First-principles data

Formula, Symmetry, Case, Functional, Atomic volume [Å^3/atom], expt.
Ga2 S2 Te1, "I4₁md, #109", -, r2SCAN+rVV10, 25.4, -
Cd1 Cu2 Ge1 Se1 Te3, "Cm, #8", biaxially strained by +0.75% in the (001) plane, HSE06, 27.6, -
Ba2 O7 Pb1 Si2, "I4/mmm, #139", at 10 GPa, GGA-PBEsol, 11.5, -
NbRuPdCu, Pmmm, -, HSE06, 14.2, -
ordered In₀.₅Ga₀.₅Se, "P6̄m2, #187", -, HSE06+D3, 25.8, -
CsK2InBr4, I4/mmm, -, r2SCAN+rVV10, 38.7, -
O3 Sr1 Zn2, "Immm, #71", -, r²SCAN, 12.3, -
AlIrNiGa, F-43m, -, r²SCAN, 13.0, -
SnSiSe4, I-4, -, r²SCAN, 29.6, -
As1 Bi1 Sb2 Sc4, "P2/m, #10", biaxially strained by -3.6% in the (001) plane, PET-OMAD-S (machine-learned potential), 22.9, -
In1 Mo3 Te3, "P6₃/m, #176", -, r²SCAN, 26.2, -
Bi6 O12 Ru1, "P1̄, #2", -, r²SCAN, 15.0, -
C2 Se1 Y2, "C2/c, #15", -, r²SCAN, 18.3, -
Y2S2Te, P-3m1, -, r²SCAN, 26.6, -
Cd1 Fr1 Se3 Tb1, "Cmcm, #63", -, r2SCAN+rVV10, 31.9, -
ZrS2Br2, C2/m, -, PET-OMat-S+D3(BJ) (machine-learned potential), 25.6, -
As2 Ga1 Nb5, "I4/mcm, #140", -, r²SCAN, 16.6, -
Br6 Cd2 Mn1, "P3̄1m, #162", -, r2SCAN+U+rVV10, 28.1, -
Zr8Zn, I4/mmm, -, r²SCAN, 22.2, -
Ag2 Cl6 Te1, "R3̄, #148", biaxially strained by -1% in the (112̄0) plane, r2SCAN+D3(BJ), 24.7, -
La3In, I4/mmm, -, r²SCAN, 32.5, La3In (Pm-3m): volume 32.88 Å³/atom (diffraction)
La1 Pt1 Si1, "I4₁md, #109", biaxially strained by -1.5% in the (001) plane, GGA-PBEsol, 21.3, -
Pt2 Se10 Sn2 Ti1, "P3m1, #156", uniaxial [11̄00] strain of -1.2%, r2SCAN+rVV10, 23.4, -
Be1 Cu2 Pb1 S4, "I4̄2m, #121", -, SevenNet-0 (machine-learned potential), 19.4, -
Al4 B1 In1 N12 Sc6, "Cm, #8", -, r²SCAN, 12.4, -
Cs3 F5 Mg1, "I4/mcm, #140", -, r²SCAN, 22.3, -
C2 Cu1 Rb1, "P4/mmm, #123", -, r²SCAN, 24.9, volume 24.47 Å³/atom (diffraction)
KAgHfS3, Cmcm, -, GGA-PBEsol, 22.1, -
Ce1 Fe2 Ge1 N1, "Cmcm, #63", -, r²SCAN, 14.9, -
O4 Ti1 V1, "I4̄m2, #119", -, SevenNet-l3i5 (machine-learned potential), 11.6, -
B2 Hg1 O6 Sr2, "C2/m, #12", -, r²SCAN, 12.8, -
MoW6, C2/m, at 3 GPa, GGA-PBEsol, 15.5, -